At the r2SCAN level, SrCaRu2O6 [Pmc21, No. 26] shows a magnetisation μ_0M of 0.40 T and a Fermi-level spin polarization of -100 %.
According to r2SCAN, AgCr2S4 [P2/m] has a magnetisation μ_0M of 0.46 T and a Fermi-level spin polarization of 80 %.
At the r2SCAN+rVV10 level, UCl2F2 [C2/m, No. 12] shows a magnetisation μ_0M of 0.21 T.
At the r2SCAN level, Y2Al3 [Immm] shows a magnetisation μ_0M of 0.096 T and a Fermi-level spin polarization of -1 %.
At the r2SCAN+U level, rutile vanadium dioxide [P42/mnm, No. 136] shows a magnetisation μ_0M of 0.39 T.
At the r2SCAN level, Ti3Mn3Ge2Si [P-62m, No. 189] shows a magnetisation μ_0M of 0.67 T and a Fermi-level spin polarization of 45 %.
According to r2SCAN, Fe3Ta2S8 [Pbam, No. 55] has a magnetisation μ_0M of 0.28 T and a Fermi-level spin polarization of -93 %.
According to r2SCAN+U+rVV10, Li6CrI8 [I4/mmm, No. 139] has a magnetisation μ_0M of 0.11 T.
At the r2SCAN level, Ni7Pt2Cu [P-1, No. 2] shows a magnetisation μ_0M of 0.58 T and a Fermi-level spin polarization of -60 %.
At the r2SCAN+rVV10 level, C12H20Ca2CuN6O22 [P-1] shows a magnetisation μ_0M of 0.020 T.
According to r2SCAN, Fe3Pt [Cmcm, No. 63] has a magnetisation μ_0M of 2.06 T and a Fermi-level spin polarization of -57 %. Measurements on Fe0.75Pt0.25 (Pm-3m) find a saturation moment per atom of 2.15 μB.
According to r2SCAN+U+rVV10, NaHg2MnCl8 [P-1] has a magnetisation μ_0M of 0.16 T.
At the r2SCAN level, MgNiRhIn [F-43m, No. 216] shows a magnetisation μ_0M of 0.050 T and a Fermi-level spin polarization of 33 %.
At the r2SCAN level, NaCuCrSe3 [P21/m, No. 11] shows a magnetisation μ_0M of 0.24 T and a Fermi-level spin polarization of 27 %.
According to r2SCAN, Ba3Sr3AgIn2 [P-62m, No. 189] has a magnetisation μ_0M of 0.040 T and a Fermi-level spin polarization of -44 %.
According to r2SCAN, K2PbCuF8 [P-1] has a magnetisation μ_0M of 0.057 T.
According to r2SCAN, HfTaV4 [F-43m, No. 216] has a magnetisation μ_0M of 0.24 T and a Fermi-level spin polarization of -56 %.
According to r2SCAN, Co5FeS8 [F-43m] has a magnetisation μ_0M of 0.055 T.
According to r2SCAN, CoPtGe [P21/m, No. 11] has a magnetisation μ_0M of 0.40 T and a Fermi-level spin polarization of -47 %.
At the r2SCAN+U level, Mn2TeO6 [Pbcm, No. 57] shows a magnetisation μ_0M of 0.96 T.
According to r2SCAN, Ca2Cu2US5 [C2/m, No. 12] has a magnetisation μ_0M of 0.11 T.
At the r2SCAN+U level, TlCoOsO6 [P312, No. 149] shows a magnetisation μ_0M of 0.11 T and a Fermi-level spin polarization of 54 %.
According to r2SCAN, BaEuInNbO6 [F-43m, No. 216] has a magnetisation μ_0M of 0.58 T.
At the r2SCAN level, Cr2Te3 [P-31c] shows a magnetisation μ_0M of 0.55 T and a Fermi-level spin polarization of 77 %. Experimentally, it has a net moment of 0.8 μB/atom (from magnetisation measurements).
According to r2SCAN+rVV10, EuBrCl [Pnma, No. 62] has a magnetisation μ_0M of 1.04 T.
According to r2SCAN, Cr32N3 [P2/m, No. 10] has a magnetisation μ_0M of 0.044 T and a Fermi-level spin polarization of -27 %.
At the r2SCAN level, La4Ag2InGa [R-3m, No. 166] shows a magnetisation μ_0M of 0.033 T and a Fermi-level spin polarization of 34 %.
According to r2SCAN+rVV10, Li2NpBr6 [P-31m, No. 162] has a magnetisation μ_0M of 0.14 T.
At the r2SCAN level, CeCuAs2 [P4/nmm, No. 129] shows a magnetisation μ_0M of 0.11 T and a Fermi-level spin polarization of 78 %.
According to r2SCAN+rVV10, PbEu2I6 [R-3m, No. 166] has a magnetisation μ_0M of 0.42 T.
According to r2SCAN+rVV10, Gd3SiI3 [I4132, No. 214] has a magnetisation μ_0M of 0.011 T and a Fermi-level spin polarization of 17 %.
According to r2SCAN+U, Gd4U2O11 [C2, No. 5] has a magnetisation μ_0M of 0.097 T.